indium sesquioxide (In2O3) (Pbcn, #60), biaxially strained by +1.5% in the (010) plane by HSE06 -> atomic volume 12.5 Å³/atom [measured: unstrained In2O3 (R-3c): volume = 12.61 Å³/atom (diffraction)]
Rb2VF4 (I4/mmm, #139), biaxially strained by +1% in the (001) plane by r²SCAN -> atomic volume 17.3 Å³/atom